Calculated properties

SevenNet-l3i5 (machine-learned potential) predicts that WNb2CN2 (#187) has a B_0 of 256 GPa. HSE06 predicts that Ga4SnTeSe4 (#160) has a calculated smallest direct gap of 0.81 eV. r2SCAN predicts that Li2TiVO4 (#119) has a B_0 of 161 GPa. r2SCAN predicts that Cu2ZnO4 (Fd-3m) (no spin) has a theoretical density of 6.00 g/cm^3, a cohesive energy of 3.73 eV/atom and a density of states at the Fermi level of 1.231 per eV per atom. HSE06 predicts that γ-FeO(OH) (#36) has a calculated smallest direct gap of 3.56 eV. PBEsol gives KNaNb2O6 (#146) a net magnetic moment μ of 0.00 μB per atom. PBEsol predicts that zinc-blende BP (+1.5% biaxial strain in the (110) plane) has a mean atomic volume of 11.9 Å3/atom. As measured, unstrained BP (F-43m) has a volume of 11.68 Å³/atom (diffraction). r2SCAN+U gives FeScO2(OH)2 (#43) a theoretical density of 3.93 g/cm^3 and an energy above the lowest-energy combination of other phases of 39 meV per atom.